Compound; Symmetry; System; Method; Remark; Result; measured
Ba3Mn2O8; R-3m; -; r2SCAN; -; cell volume per atom 16 A^3/atom; volume 15.53 Å³/atom (295 K, diffraction)
rubidium cerium plutonium sulfide Rb2Ce2PuS6; C2/m, No. 12; -; r²SCAN+rVV10; -; "average Bader charge of Rb 0.82 e; average Bader charge of Ce 1.94 e; average Bader charge of Pu 1.90 e; average Bader charge of S -1.24 e"; -
tin mercury sulfide Sn3HgS4; P-43m, No. 215; -; PET-OMAD-S (machine-learned potential); without LO-TO splitting; top zone-centre optical mode 242 cm-1; -
Ca-Pd-Ga compound Ca2Pd3Ga2; C2/m, No. 12; -; r2SCAN; -; K_0 72 GPa; -
Li-Pd-In compound LiPdIn2; Fm-3m, No. 225; -; r2SCAN; -; "elastic constant C11 98.9 GPa; elastic constant C12 72.3 GPa; elastic constant C44 58.6 GPa"; -
Ca3Zn4Ge4; Immm; -; r2SCAN; -; formation energy -0.5 eV/atom; -
EuCdSn; P63mc; -; r2SCAN; -; D(E_F) 0.14 per eV per atom; -
strontium cobalt tungsten oxide Sr2CoWO6; Fm-3m, No. 225; -; HSE06; -; max. atomic spin moment m_s 2.720 μ_B; Sr2CoWO6 (P21/c): ordered moment 2.35 μB (powder, for Co, 4 K, neutron diffraction)
cesium copper rhodium fluoride Cs2CuRhF6; Fm-3m, No. 225; -; WC; -; average electron effective mass 1.27 m_e; -
lithium scandium titanium oxide LiScTi2O6; Pmc2_1, No. 26; neutral lithium-site vacancy, 40 atoms per supercell, pure elements as reference; r²SCAN+D3(BJ)-ATM; -; formation energy 5.4 eV; -
Y-Cu-Al compound YCu2Al; P6_3/mmc, No. 194; -; r2SCAN; -; "L* 78; a* -4; b* (CIELAB color) 14; C* (CIELAB color) 14"; -
Hf4N3S; P63/mmc; -; r2SCAN; -; "free-carrier plasma frequency 4.49 eV; square root of the mean-square Fermi velocity 5.36 ×10⁵ m/s; product of resistivity and mean free path 13.9 ×10⁻¹⁶ Ω m²; minimum unscreened plasma frequency 3.47 eV; maximum plasma frequency 4.92 eV; ρ × λ (best axis) 11.7 ×10⁻¹⁶ Ω m²"; -
ordered Mg0.25Cd0.75Te; P-43m, No. 215; tellurium interstitial, growth conditions most conducive to defect formation; r²SCAN+rVV10 with HSE06 band edges; -; defect formation enthalpy with the Fermi energy at midgap 1.83 eV; -
In-Sn-Bi compound In5SnBi2; Pbam, No. 55; -; r²SCAN+rVV10; -; "tin electric field gradient (V_zz) 4.88 ×10²¹ V/m²; EFG asymmetry parameter η at the Sn site 0.07; bismuth electric field gradient (V_zz) -11.3 ×10²¹ V/m²; EFG asymmetry parameter η at the Bi site 0.66; absolute value of eQV_zz/h at the bismuth nucleus 116 MHz; highest-frequency Bi NQR line 18.6 MHz"; -
Pt-Zn compound Pt2Zn; I4/mmm, No. 139; -; r2SCAN; -; "average Bader volume per Pt atom 16.9 Å3; average Bader volume per Zn atom 9.8 Å3"; -
silver magnesium tin sulfide Ag3Mg2SnS6; C2/m, No. 12; -; r2SCAN; -; formation energy -0.7 eV/atom; -
lead cadmium sulfide PbCdS2; R-3m, No. 166; -; r2SCAN; -; cell volume per atom 23 A^3/atom; -
BaPb2(CO3)2F2; R-3m; -; r²SCAN+rVV10; -; calculated band-gap energy 4.7 eV; -
BPO4; F-43m, No. 216; -; WC; -; cell volume per atom 14 A^3/atom; BPO4 (P3121): volume 9.48 Å³/atom (diffraction)
Cs2PuP2O8; P-3m1, No. 164; -; r²SCAN+U; -; "convex hull distance ΔE_hull 0.0 meV atom⁻¹; density ρ 4.40 g/cm3"; -
calcium iron bismuth oxide Ca2FeBiO6; C2/m, No. 12; -; LDA; "not the ground state; doubtful"; formation energy -2.4 eV/atom; -
SrGa3CmO7; Cmm2; -; r2SCAN; -; formation energy -2.6 eV/atom; -
hexagonal BN; -; magnesium at the boron position neighboring a boron antisite on the nitrogen site; HSE06; -; "(+/2+) charge transition level above the VBM 2.09 eV; (+/2+) charge transition level below the CBM 3.46 eV; (0/+) charge transition level above the VBM 2.64 eV; (0/+) charge transition level below the CBM 2.91 eV; (-/0) charge transition level above the VBM 2.91 eV; (-/0) charge transition level below the CBM 2.64 eV"; -
Ni6Dy3CaP6O2; Pmma, No. 51; -; r2SCAN; -; K_0 125 GPa; -
cesium zirconium oxide Cs2ZrO3; Cmcm, No. 63; -; r2SCAN; -; "root-mean-square displacement of Cs along one axis at 298 K 0.141 Å; root-mean-square displacement of Zr along one axis at 298 K 0.092 Å; root-mean-square displacement of O along one axis at 298 K 0.140 Å"; -
NbTaZr2Pb2Tl2O12 (001) surface; Pm, No. 6; -; r2SCAN; perhaps lowered by a distortion; E_surf 0.8 J/m2; -
Nb2TaS3Se3; P3m1, No. 156; -; LDA; doubtful: it includes the strain energy of another functional's geometry; formation energy -1.0 eV/atom; -
Pb15Zr16O48Te; P1, No. 1; -; HSE06; -; "calculated E_g (with SOC) 2.12 eV; density ρ 7.79 g/cm3; E_compound − E_competing phases 73 meV atom⁻¹"; -
Ruddlesden–Popper Zr2Ba3O7; -; -; r2SCAN; -; "Pugh ratio (K/G) 1.85; compressional wave velocity 6.08 km s⁻¹; speed of sound (transverse waves) 3.41 km s⁻¹; Debye-averaged speed of sound 3.79 km s⁻¹; Debye temp. 447 K; minimum lattice contribution to the thermal conductivity 1.1 W/m·K"; -
WC-type MoN; -; Pt at infinite dilution; r2SCAN; "it replaces Mo; with a chemical potential of 0.0 eV for the replaced atom"; heat of solution ΔH_sol from the pure element 2.73 eV; -
Pd2Al; Pnma; -; r2SCAN; -; "root-mean-square displacement of palladium atoms along a at 298 K 0.079 Å; rms displacement of Pd along the b axis at 298 K 0.076 Å; root-mean-square displacement of palladium along the c axis at 298 K 0.078 Å; root-mean-square displacement of aluminum atoms along a at 298 K 0.098 Å; rms displacement of Al along the b axis at 298 K 0.079 Å; root-mean-square displacement of aluminum along the c axis at 298 K 0.085 Å"; -
SnCdP2 chalcopyrite; -; phosphorus antisite on the cadmium site; r²SCAN+rVV10 with HSE06 band edges; -; "(2+/3+) charge transition level above the VBM 0.05 eV; (2+/3+) charge transition level below the CBM 1.15 eV; (+/2+) charge transition level above the VBM 0.27 eV; (+/2+) charge transition level below the CBM 0.93 eV; (0/+) charge transition level above the VBM 1.02 eV; (0/+) charge transition level below the CBM 0.18 eV"; -